formula & space group & system & method & remark & ΔE$_f$ [eV atom⁻¹] & measured \\
\hline
CsMnFeS$_3$ & C222$_1$ & - & r²SCAN+rVV10 & - & -1.0 & - \\
BaPbSn$_4$ & P6/mmm & - & DFT (PBEsol) & - & -0.4 & - \\
AgScF$_6$ & P2$_1$/c & - & DFT (r2SCAN) & - & -2.7 & - \\
Cr2Co4GeTe & P4/mmm & - & DFT (PBE) & - & 0.1 & - \\
ScRu$_2$Be & Fm$\bar{3}$m & - & DFT (r2SCAN) & - & -0.2 & - \\
cubic strontium fluoride & - & - & DFT (r2SCAN) & - & -4.2 & formation enthalpy = -1216 kJ/mol (298 K) \\
Cs$_2$SiSe$_4$ & C2/m & - & DFT (PBE) & - & -0.9 & - \\
SbCl5 & C2/c & - & r²SCAN+D4 & - & -0.9 & - \\
KCuHfTe3 & Cmcm & - & DFT (PBE) & - & -0.8 & - \\
RbIn$_2$Ga$_2$P$_2$ & Immm & - & DFT (r2SCAN) & - & -0.3 & - \\
Ni$_4$BeB$_4$ & P$\bar{4}$m2 & - & DFT (r2SCAN) & - & -0.2 & - \\
BeGa$_4$As$_4$Te & R3m & - & DFT (r2SCAN) & - & -0.4 & - \\
SrPbRhO$_4$ & I4mm & - & DFT (PBE) & doubtful: it includes the strain energy of another functional's geometry & -1.4 & - \\
LiCoF$_4$ & Cmmm & - & r²SCAN+U & - & -2.5 & - \\
SrPt2Cu2Si4 & P42mc & no spin & DFT (r2SCAN) & - & -0.4 & - \\
TiCuAs$_2$ & P4/nmm & - & DFT (PBE) & - & -0.4 & - \\
4H-tin disulfide & P6$_3$mc & freestanding sheet, layer number N = 1 & SevenNet-0 (machine-learned potential) & doubtful: it includes the strain energy of another functional's geometry & -0.4 & - \\
BaLa$_2$Sn$_3$O$_{10}$ & P4/mmm & - & hybrid DFT (HSE06) & - & -2.3 & - \\
Sr2Ca2SnS5 & C2 & - & DFT (r2SCAN) & - & -2.0 & - \\
Pd$_4$Ni$_2$SnGe$_2$ & Pm & - & MACE-MPA-0 (machine-learned potential) & - & -0.4 & - \\
NaBO2 & R-3c & - & DFT (PBEsol) & - & -2.3 & formation enthalpy = -977 kJ/mol, or -2.53 eV/atom (298.15 K) \\
Ti$_2$Cd$_4$O & P$\bar{3}$m1 & - & DFT (r2SCAN) & - & -0.8 & - \\
YGaI$_6$ & R3 & - & r²SCAN+rVV10 & - & -1.0 & - \\
TlPbAcSe$_6$ & I4cm & - & DFT (r2SCAN) & - & -0.9 & - \\
InGeF$_6$ & R$\bar{3}$ & - & r²SCAN+rVV10 & - & -2.6 & - \\
WCrCo$_2$B$_2$ & Pmn2$_1$ & - & DFT (r2SCAN) & - & -0.3 & - \\
CeCrB$_4$ & Cmmm & - & DFT (r2SCAN) & - & -0.6 & - \\
CsSnBSe3 & P-1 & - & r²SCAN+rVV10 & - & -0.6 & - \\
ordered InP$_{0.6}$As$_{0.4}$ & Cm & - & PET-OMat-S (machine-learned potential) & - & -0.2 & - \\
cubic cadmium sulfide & F$\bar{4}$3m & - & DFT-LDA & doubtful: it includes the strain energy of another functional's geometry & -0.7 & formation enthalpy = -148 kJ/mol (at 298 K, by oxide melt solution calorimetry) \\
AcTh$_3$N$_5$ & P3m1 & - & DFT (r2SCAN) & - & -1.7 & - \\
Rb4Pb3P4S15 & P1 & - & DFT (PBEsol) & - & -0.7 & - \\